Calculated properties

With optB88-vdW, we obtain for Ag$_{2}$HgI$_{4}$ (silver mercury iodide) (#111) a theoretical band gap of 0.95 eV. When Ag2HgI4 (I-4) is measured, the band gap is 2.45 eV (nanostructure, diffuse reflectance). With HISS, we obtain for Tl$_{2}$H$_{2}$I$_{3}$Br (#42) ((001) biaxial strain, ε$_{∥}$ = +1%, ε$_{⊥}$ = 0) a theoretical band gap of 3.05 eV. Calculations on Zr$_{2}$InN (zirconium indium nitride) (#166) (cell parameters taken from Ti$_{2}$InN) with hybrid DFT (HSE06) yield a theoretical band gap of 0.00 eV. With HSE06+D3, we obtain for Sr$_{2}$MgB$_{2}$O$_{6}$ (#12) a theoretical band gap of 6.67 eV. As measured, it has an optical gap of 7.21 eV (single crystal, UV cut-off edge in transmission).